First-principles data

When AgCdSb (F-43m, No. 216) (same cell size and shape as MgAgSb) is calculated with DFT-LDA, the theoretical energy gap is 0.00 eV.

When Pd3ScO4 (Pm-3n) is calculated with r²SCAN, the volume per atom is 11.8 Å^3/atom.

We ran DFT-LDA on RuMo (P-3m1) and found that its volume per atom is 14.1 Å^3/atom.

We ran r²SCAN on γ-MnO(OH) (P21/c) and found that its maximum magnetic moment on an individual atom is 3.18 μ_B, its magnetisation μ0M is 0.00 T and its energy of the lowest non-ferromagnetic order relative to the ferromagnetic state is -69.8 meV per magnetic atom.

Experimentally, Cd2ZnSe3 (alloy, P63mc) has a band gap of 1.99 eV (295 K, photoluminescence). We ran PBE0@PBE on Cd2ZnSe3 (I-4m2) and found that its theoretical energy gap is 2.33 eV.

We ran r²SCAN on Cs2NaYCl6 (Fm-3m) (remark: doubtful) and found that its direction-averaged hole mass mh (harmonic mean) is 1.819 m_0.

We ran PBEsol on HSE06 bands+SOC on Al2PAs (P3m1, No. 156) (+1.2% (0001) biaxial strain) and found that its mean mobility of electrons over crystal directions at room temperature is 259.1 cm²/Vs, its mean electron mobility in the plane of strain at room temperature is 339.6 cm²/Vs, its electron mobility μe normal to the strain plane at room temperature is 97.94 cm²/Vs, its hole mobility at room temperature averaged over x, y and z is 192.9 cm²/Vs, its hole mobility at room temperature averaged over directions in the strained plane is 246.7 cm²/Vs and its hole mobility μ⊥ at room temperature (perpendicular to the strain plane) is 85.42 cm²/Vs.

In the lab, MgLiAs (F-43m) shows a = 6.22 Å (MgAgAs type). When MgLiAs (F-43m, No. 216) is calculated with GGA-PBEsol, the unit-cell edge length a is 6.153 Å, the ρ is 3.027 g/cm^3 and the ⟨dNN⟩ is 2.664 Å.

In experiments on TiC (Fm-3m), the volume is 10.13 Å³/atom (diffraction). We ran GGA-PBEsol on B1 titanium(IV) carbide and found that its volume per atom is 9.9 Å^3/atom.

When Hg13Mn2Li2O3 (P2/m, No. 10) is calculated with r²SCAN, the E_f is -0.66 eV/atom.

Measurements on AgGa0.5In0.5Te2 (alloy, I-42d) find a band gap of 1.16 eV (film, 295 K, optical absorption edge). When GaInAg2Te4 (I-4, No. 82) is calculated with HSE, the theoretical energy gap is 1.08 eV.

We ran r2SCAN+U on VBaF6 (P-1, No. 2) and found that its ρ is 4.52 g/cm^3 and its energy above the convex hull of competing phases is -91 meV/atom.

We ran HSE on AlIn2PAs2 (I-4m2, No. 119) and found that its theoretical energy gap is 1.46 eV.

When CsTlPbO2 (C2/m) is calculated with the learned potential PET-MAD, at its own relaxed structure and not DFT's, the V0 (MLIP-relaxed structure) is 24.56 Å^3/atom, the MLIP formation energy (MLIP-relaxed structures) is -1.105 eV/atom and the ΔE_MLIP vs. competing phases (all phases MLIP-relaxed) is 74 meV/atom.

We ran r²SCAN on Li5BiO5 (C2/m) and found that its mh* along the heaviest direction is 4.93 m_0, its vertical energy spacing from the valence band edge to the next band below is 0.60 eV, its smallest vertical gap to the next band up among states near the conduction band edge is 3.14 eV, its smallest energy separation to the next band among states near the valence band maximum is 0.11 eV, its energy separation between the CBM and the opposite-spin conduction band edge is 0.00 eV and its energy separation between the VBM and the opposite-spin valence band edge is 0.00 eV.

When NbHfN2 (P4/mmm, No. 123) (NSP calculation) is calculated with r²SCAN, the modulus of elasticity in shear is 151 GPa and the tensile modulus is 389 GPa.

Experimentally, unstrained ZnO (P63mc) has a band gap of 3.2 eV (bulk). When zinc monoxide (+1.2% (0001) biaxial strain) is calculated with GW (G0W0 from PBE), the theoretical lowest direct band-gap energy E_dir is 1.958 eV.

When the neutral boron vacancy (V_B) in sinhalite (AlMgBO4) (under boron-rich conditions) is calculated with r²SCAN, the defect formation energy is 10.24 eV.

We ran DFT-LDA on As substituting for Te (next to 4 Hg) in CdHg2Te3 (P3m1) (1 in 12) and found that its substitutional energy is 0.87 eV.

We ran r²SCAN on NaLiCd2Sb2 (P3m1) and found that its ρ is 5.48 g/cm^3, its energy above the convex hull of competing phases is 31 meV/atom and its cohesive energy per atom is 2.08 eV/atom.

When AgRbCs3I3 (R-3m, No. 166) is calculated with r2SCAN+rVV10, the total magnetic moment per atom is 0.00 μ_B/atom.

When NiFeSi2 (R3, No. 146) is calculated with r²SCAN, the modulus of elasticity in shear is 123 GPa and the tensile modulus is 312 GPa.

When MoNbLu2C4 (R-3m, No. 166) is calculated with r²SCAN, the E_f is -0.51 eV/atom.

Experimentally, BeO (P63mc) at ambient pressure has a bulk modulus of 224 GPa (polycrystal, 293 K). When wurtzite beryllium monoxide (P6_3mc, No. 186) (3 GPa) is calculated with GGA-PBEsol, the bulk elastic modulus is 228 GPa.